Formula  Space group  Theory  Remark  Heat of formation [eV per atom]  measured
Sr2FeAlO6  Fm-3m  r2SCAN+U  -  -2.58  -
CaTlInCl4  Cm  r2SCAN+rVV10+SOC  -  -1.79  -
CaPbC4N4S4  C2  HSE06  -  -0.15  -
CaYRhPd  P4mm  r2SCAN  -  -0.73  -
La2MnFe2  C2/m  r2SCAN  -  0.21  -
Zr2Sn  I4/mmm  PET-OMAD-S (machine-learned potential)  -  -0.48  -
Heusler Co2TiSn  -  vdW-DF-cx  -  -0.40  formation enthalpy -154 kJ/mol (powder, 298 K, high-temperature direct synthesis calorimetry)
SrMgSnSe4  Fdd2  SCAN  -  -1.23  -
Au3VS3Te  R3m  SevenNet-l3i5 (machine-learned potential)  -  -0.27  -
CaZnHgF6  Imm2  PBEsol  -  -2.49  -
Ba7Au4O  C2/m  r2SCAN  -  -0.92  -
V2FeB2  P4/mbm  r2SCAN  -  -0.69  -
C18H7F5  C2/c  r2SCAN+rVV10  -  -0.18  -
C10H14N4S2  P2_1/c  r2SCAN+rVV10  -  -0.07  -
YAu2Te3  C2/m  r2SCAN+rVV10  -  -0.65  -
Rb6OsP4  P63mc  r2SCAN+rVV10  -  -0.40  -
VRhAuZn  I-4m2  BEEF-vdW  -  -0.16  -
Hf2AuAl  P4/mmm  r2SCAN  -  -0.44  -
Ti2Ni3Cu3  Pmm2  r2SCAN  -  -0.26  -
ZrTi3C2Se2  P3m1  LDA  doubtful: it includes the strain energy of another functional's geometry  -1.24  -
pyrite FeS2  Pa-3  PBEsol  -  -0.71  formation enthalpy -178.2 kJ/mol
Ce2Co5B2  P6_3/mmc  r2SCAN  -  -0.31  -
ZnMnTi(PO4)3  Cc  r2SCAN+U  -  -2.49  -
Te2S  P3m1  r2SCAN+rVV10  -  0.08  -
Ta5Ge4  I4/m  r2SCAN  -  -0.11  -
PbNb2GaSb2  P-4m2  PBEsol  -  -0.15  -
(NO2)PtF6  Cmmm  optB86b-vdW  -  -1.06  -
Sc3Ti5N8  R-3m  AM05  doubtful: it includes the strain energy of another functional's geometry  -2.16  -
YFeAl  Amm2  r2SCAN  -  -0.29  -
Ni3Si  I4/mmm  r2SCAN  -  -0.39  Ni3Si (Pm-3m): formation enthalpy -149 kJ/mol, or -0.386 eV/atom (298 K)
Pd5Sb2  C2/m  r2SCAN  -  -0.43  -
CeTeF  P6_3/mmc  PBEsol  -  -2.48  -